Simulation summary

- In$_2$Na$_2$SSe$_3$ in Cm: LDA cell volume per atom 22.0 Å3/atom
- Cu$_2$F$_{10}$MnNi$_2$ in P4$_2$/mnm: HSE06 cell volume per atom 11.6 Å3/atom
- O$_2$V$_3$ in P4/nmm: r²SCAN cell volume per atom 10.4 Å3/atom
- orthorhombic barium cerium oxide in Pnma: r2SCAN+U cell volume per atom 17.2 Å3/atom [expt.: volume 17.02 Å³/atom (298 K, diffraction)]
- Co$_2$GaNb in P4/mmm: GGA-PBE cell volume per atom 13.1 Å3/atom [expt.: Co2GaNb (Fm-3m): volume 13.17 Å³/atom (diffraction)]
- 2H-SnS2 in P-3m1, +2% biaxial strain in the (0001) plane: PBE+D3(BJ) cell volume per atom 23.0 Å3/atom
- Na5Cr2Nb3O10 in R3m: r²SCAN cell volume per atom 10.7 Å3/atom
- Cl$_2$IZr$_3$ in C2/m: optB86b-vdW cell volume per atom 25.1 Å3/atom
- AlInP$_2$ in P$\bar{4}$m2: PET-OMat-S (machine-learned potential) cell volume per atom 23.4 Å3/atom
- tin monophosphide in P$\bar{3}$: r²SCAN cell volume per atom 26.5 Å3/atom
- lithium cobalt dioxide in C2/m: r²SCAN cell volume per atom 8.0 Å3/atom [expt.: LiCoO2 (R-3m): volume 8.04 Å³/atom (298 K, diffraction)]
- BNbO$_4$ in I4$_1$/a: GGA-PBE cell volume per atom 8.3 Å3/atom [expt.: BNbO4 (I41/amd): volume 8.81 Å³/atom (diffraction)]